Reported measurements

Task: give the experimental result for GdInCu2 (Fm-3m, Z = 4, polycrystal, 298 K, powder X-ray diffraction).
Answer: conventional cell volume 296 Å³, or 18.50 Å³ per atom

Q: What conventional cell volume has been measured for CsFeI4 (P21/c, Z = 4, diffraction)?
A: 1045 Å³, or 43.56 Å³ per atom.

Q: What conventional cell volume has been measured for MnS (sphalerite, F-43m, 8 atoms per cell, 298 K)?
A: 175.6 Å³, or 21.95 Å³ per atom.

Task: give the experimental result for NaPb3 (L1_2, Pm-3m, Z = 1).
Answer: conventional cell volume 115.5 Å³, or 28.88 Å³ per atom

Task: give the experimental result for BaAlF5 (P21/c, 56 atoms per cell, diffraction).
Answer: conventional cell volume 761 Å³, or 13.59 Å³ per atom

Task: give the experimental result for KCl (Fm-3m, Z = 4, powder XRD).
Answer: conventional cell volume 249.2 Å³, or 31.15 Å³ per atom

Q: What conventional cell volume has been measured for Th2Au (C16, I4/mcm, 12 atoms per cell)?
A: 333.5 Å³, or 27.79 Å³ per atom.

Q: What conventional cell volume has been measured for UO3 (Pm-3m, Z = 1, diffraction)?
A: 72.25 Å³, or 18.06 Å³ per atom.

Q: What conventional cell volume has been measured for TbNiSb (MgAgAs type (half-Heusler), F-43m, 12 atoms per cell)?
A: 250.5 Å³, or 20.88 Å³ per atom.

Q: What conventional cell volume has been measured for NaGa2Au4 (P21/c, 28 atoms per cell, 293 K, diffraction)?
A: 505.2 Å³, or 18.04 Å³ per atom.

Task: give the experimental result for ThPtSi (I41md, Z = 4, polycrystal).
Answer: conventional cell volume 251.6 Å³, or 20.97 Å³ per atom

Task: give the experimental result for Hg2Os2O7 (cubic pyrochlore, Fd-3m, 88 atoms per cell, 300 K, powder XRD on crushed crystal).
Answer: conventional cell volume 1075 Å³, or 12.22 Å³ per atom